Computed values

PBEsol+DMFT predicts that tetragonal intermetallic TaVTi4Ga2 [I4/mmm] (biaxially strained by +1% in the (001) plane) has a linear specific heat coefficient γ of 66.632 mJ/(mol K²). DFT-r2SCAN predicts that tetragonal intermetallic YZn6Ga2 [P4/mmm] has a ΔE_hull of 48 meV per atom, a cohesion energy of 2.32 eV per atom, a N(EF) of 0.21 per eV per atom, a γ_bare of 4.41 mJ/(mol K²) and a density ρ of 7.03 g cm⁻³. Experiment gives NiP2 (Pa-3) a heat capacity of 66.96 J/(mol K) (cubic pyrite type, ceramic, 303.64 K, calorimetry with 4He cooling). Experiment gives NiP2 (C2/c) a standard entropy of 73.3 J/(mol K) (298 K). DFT-r2SCAN gives pyrite-type NiP2 a lowest zone-centre optic mode frequency (negative when imaginary) of 170.6 cm^-1, a linear CTE α_avg (300 K) of 7.153 ppm/K, a Grüneisen γ(300 K) of 1.314, a Cp at room temperature of 62.31 J/(mol K) and a 298.15 K entropy of 55.98 J/(mol K). Measurements on CdS (P63mc) find a heat capacity of 47.6 J/(mol K) (300 K). DFT-r2SCAN gives B1 CdS a constant-volume heat capacity (Cv, 50 K) of 19.4 J/(mol K), a constant-volume heat capacity (Cv, 100 K) of 35.2 J/(mol K), a constant-volume heat capacity (Cv, 200 K) of 45.0 J/(mol K), a constant-volume heat capacity (Cv, 298 K) of 47.6 J/(mol K), a constant-volume heat capacity (Cv, 600 K) of 49.2 J/(mol K) and a constant-volume heat capacity (Cv, 1000 K) of 49.6 J/(mol K). PBEsol+DMFT predicts that cubic PdPS [P213] has a linear specific heat coefficient γ of 3.204 mJ/(mol K²). a learned potential, harmonic, at constant volume, on a structure that the potential relaxed and DFT didn't predicts that rhombohedral yttrium beryllium bromide (Y6BeBr12) [R-3] has a constant-volume heat capacity CV at 298 K (MLIP, harmonic approximation) of 450 J/(mol K). DFT-r2SCAN gives tetragonal erbium platinum silicide (ErPt2Si2) [P4/nmm] a constant-volume heat capacity (Cv, 50 K) of 44.5 J/(mol K), a constant-volume heat capacity (Cv, 100 K) of 75.0 J/(mol K), a constant-volume heat capacity (Cv, 200 K) of 104.0 J/(mol K), a constant-volume heat capacity (Cv, 298 K) of 114.0 J/(mol K), a constant-volume heat capacity (Cv, 600 K) of 122.0 J/(mol K) and a constant-volume heat capacity (Cv, 1000 K) of 123.5 J/(mol K). DFT-r2SCAN gives orthorhombic indium gallium aluminum phosphide (InGa3Al2P6) [Pmm2] a lowest zone-centre optic mode frequency (negative when imaginary) of 69.15 cm^-1, a linear CTE α_avg (300 K) of 4.221 ppm/K, a Grüneisen γ(300 K) of 0.641, a Cp at room temperature of 258.0 J/(mol K) and a 298.15 K entropy of 301.1 J/(mol K). harmonic phonons in HSE06 (as a correction to r2SCAN's) gives orthorhombic bismuth titanium oxide (Bi2TiO5) [Cmc21] a HSE06 harmonic constant-volume heat capacity CV at 298 K of 160.0 J/(mol K), an upper-to-lower edge frequency ratio of the lowest phonon band gap (HSE06, 1 if no gap) of 1.12, a highest Γ-point phonon frequency without LO-TO splitting (HSE06) of 907 cm^-1, a HSE06 imaginary soft-mode frequency (most negative value, 0 if none) of 0 cm^-1, a HSE06 frequency of the softest zone-centre optic mode (negative when imaginary) of 52 cm^-1 and an average phonon frequency (HSE06) of 310 cm^-1. DFT-r2SCAN predicts that monoclinic intermetallic SrNiZn [C2/m] has a ΔE_hull of 51 meV per atom, a cohesion energy of 2.78 eV per atom, a N(EF) of 0.61 per eV per atom, a γ_bare of 4.29 mJ/(mol K²) and a density ρ of 5.45 g cm⁻³. PBEsol+DMFT gives triclinic CoIrSb2O8 [P-1] (biaxially strained by +0.75% in the (010) plane) a linear specific heat coefficient γ of 20.11 mJ/(mol K²). r2SCAN+rVV10 gives rhombohedral Y8SnSb3Te4 [R-3m] a ΔE_hull of 2 meV per atom, a cohesion energy of 5.02 eV per atom, a N(EF) of 0.35 per eV per atom, a γ_bare of 13.1 mJ/(mol K²), a density ρ of 6.02 g cm⁻³ and a formation energy per atom including spin-orbit coupling of -1.476 eV per atom. PET-OMAD-S (machine-learned potential) predicts that orthorhombic scandium yttrium nitride (Sc5YN6) [Pmmm] has a lowest zone-centre optic mode frequency (negative when imaginary) of 142.7 cm^-1, a linear CTE α_avg (300 K) of 8.387 ppm/K, a Grüneisen γ(300 K) of 1.781, a Cp at room temperature of 234.6 J/(mol K) and a 298.15 K entropy of 200.6 J/(mol K). a learned potential, harmonic, at constant volume, on a structure that the potential relaxed and DFT didn't gives tetragonal AgCdBeInTe4 [I-4] a constant-volume heat capacity CV at 298 K (MLIP, harmonic approximation) of 188.0 J/(mol K). DFT-r2SCAN gives Ba3Pd2Ag3 [Cmcm] a ΔE_hull of 30 meV per atom, a cohesion energy of 3.27 eV per atom, a N(EF) of 0.35 per eV per atom, a γ_bare of 6.56 mJ/(mol K²) and a density ρ of 6.59 g cm⁻³. a learned potential, quasi-harmonic to first order, at constant pressure, without any electrons' part, on a structure that the potential relaxed and DFT didn't predicts that orthorhombic titanium nickel hydride (TiNi4H) [Cmmm] has a constant-pressure heat capacity at room temperature from a machine-learning potential of 127.2 J/(mol K).